DFT results

Compound	Space group	Case	Functional	Remark	Result	experiment
KUSbO6	Ima2	-	DFT (r2SCAN)	-	energy above hull 12 meV/atom; cohesive energy 5.32 eV/atom; density 5.24 g/cm³; formation energy with spin-orbit coupling -2.469 eV/atom	-
CuRuO4	Cmmm	double counting: following, bands: r2scan, kelvin: 600	r2SCAN+DMFT at 600 K	-	magnetic ions' share of the states at the poorer edge of the gap by DMFT, taken as 0 if there is no gap or a wide band sets it 0.00 %	-
CeIr5	P6/mmm	-	DFT (r2SCAN)	-	interband ε2 (3 eV) 15; interband ε2 (5 eV) 9.5	-
K4H3F	I4/mmm	at 3 GPa	HSE06+BSE	-	binding energy of the lowest direct exciton 0.932 eV; energy of the lowest bright exciton 3.891 eV; refractive index at 589 nm with excitons 1.848	-
BaCoNiP2	I-4m2	-	DFT (r2SCAN)	-	volume 18.1 Å³/atom	-
CoNi	Pnma	-	DFT (r2SCAN)	-	resistivity times mean free path along worst axis 7.72 ×10⁻¹⁶ Ω m²; spin polarisation of current 60 %	-
AlN	P4_2/mnm	Ti incorporated on the Al sublattice (Ti_Al)	DD-RSH-CAM	-	transition level above valence band (+1/0) 3.73 eV; transition level below conduction band (+1/0) 2.40 eV; transition level above valence band (0/-1) 5.70 eV	-
Ta6RuRh	I4/mmm	-	DFT (r2SCAN)	-	colour CIELAB (L*) 81; colour CIELAB (a*) 1; colour CIELAB (b*) 4; colour CIELAB (C*) 4	-
Tl3Dy3HfS8	R-3m	-	r2SCAN+rVV10 shifted to the HSE06 gap	4f levels left out	computed onset above band gap 1.00 eV; onset of direct absorption at 10 per μm 3.25 eV; direct absorption at 589 nm 0.017 per μm; efficiency of an ideal solar cell 0.5 μm thick by direct absorption 6.2 %	-
BaSrHfO4	I4mm	-	DFT (r2SCAN)	-	energy above hull 43 meV/atom; cohesive energy 6.50 eV/atom; density 6.94 g/cm³; formation energy with spin-orbit coupling -3.416 eV/atom	-
CaYPt2(110) surface	Fm-3m	12.1 Å thick	r2SCAN+SOC	-	computed band gap 0.00 eV	-
ScGaBr6	Fm-3m	-	SevenNet-l3i5 (machine-learned potential)	-	formation energy -1.15 eV/atom	-
B1 MgO	-	Ag interstitial defect (Ag_i)	DD-RSH-CAM	further charges may be stable	transition level above valence band (+3/+2) 1.29 eV; transition level below conduction band (+3/+2) 7.28 eV; transition level above valence band (+2/+1) 1.96 eV; transition level below conduction band (+2/+1) 6.61 eV; transition level above valence band (+1/0) 7.05 eV; transition level below conduction band (+1/0) 1.52 eV	-
Ag3ZrI2Cl6	C2/m	-	r2SCAN+rVV10	-	computed band gap with spin-orbit coupling 0.00 eV	-
CeRu4Sn6	I-42m	-	DFT (r2SCAN)	-	states at the Fermi level per eV per atom of its element (Ce 5d) 0.29; states at the Fermi level per eV per atom of its element (Ce 4f) 1.86; states at the Fermi level per eV per atom of its element (Ru 4d) 0.38; states at the Fermi level per eV per atom of its element (Sn 5s) 0.013; states at the Fermi level per eV per atom of its element (Sn 5p) 0.18	-
K3ClF2	Immm	-	r2SCAN+rVV10	-	energy above hull 38 meV/atom; cohesive energy 3.68 eV/atom; density 2.28 g/cm³	-
YFeTeO6	P-31c	-	r2SCAN+U shifted to the HSE06 gap	-	refractive index at 589 nm (across c) 2.02; refractive index at 589 nm (along c) 1.93	-
double perovskite NaBa2IO6	-	-	DFT (r2SCAN)	-	electronic permittivity 3.39; ionic permittivity 9.22; refractive index 1.84; birefringence 0.000; reflectance below the gap 0.088; electronic polarisability 15.4 Å³ per formula unit	-
CsEr2Cu3Se5	Cmcm	-	hybrid DFT (HSE06)	4f levels left out	computed band gap 2.13 eV	-
orthorhombic MgSiN2	-	-0.8% uniaxial deformation along [001]	hybrid DFT (HSE06)	-	computed band gap 5.62 eV	unstrained MgSiN2 (wurtzite-type superstructure, orthorhombic, Pna21): band gap 5.6 eV (powder, X-ray absorption and emission spectroscopy)
CoTi4(PO4)6	R-3	-	r2SCAN+U	-	formation energy -2.75 eV/atom	-
K4SnTe2Se2	Pnma	at T = 300 K	r2SCAN+rVV10	-	cubic forces at classical thermal displacements percent of harmonic 24; four phonon percent of heat carrying phonons scattering 10; tunnelling percent of conductivity 33	-
NaCrSe2	R-3m	-	OFR2	-	volume 20.0 Å³/atom	volume 20.34 Å³/atom (4 K, diffraction)
Li4InAsO6	C2	Li on the In site (Li_In)	DD-RSH-CAM	-	transition level above valence band (0/-1) 2.31 eV; transition level below conduction band (0/-1) 4.42 eV; transition level above valence band (-1/-2) 2.66 eV; transition level below conduction band (-1/-2) 4.07 eV	-
WAlSi(11-22) surface	P3_212	-	DFT-LDA	-	surface energy 2.58 J/m2	-
CsErCdTe$_3$	No. 63	Fe atom occupying an Er lattice site, in the growth limit that most favours this defect	r2SCAN+rVV10 with HSE06 band edges	-	formation energy with Fermi level at valence band top (charge +1) 1.29 eV; formation energy with Fermi level at valence band top (charge 0) 1.27 eV; formation energy with Fermi level at valence band top (charge -1) 1.93 eV; formation energy with Fermi level at valence band top (charge -2) 4.13 eV	-
WB2S4	R3m	-	r2SCAN+rVV10	-	formation energy -0.66 eV/atom	-
LaRhSn3	I4mm	-	DFT (r2SCAN)	-	bulk modulus 82 GPa	-
Cs2PbCe2Se6	C2/m	-	r2SCAN+rVV10	-	volume 36.4 Å³/atom	-
Zr12Si8SeS3	Pmmn	-	DFT (r2SCAN)	-	magnetic moment 0.00 μB/atom	-
C8H20AsLiO4	C2/c	at 6 GPa	rVV10	-	magnetic moment 0.06 μB/atom	-
ZnNiGaAl	P4mm	-	MS0	-	formation energy -0.21 eV/atom	-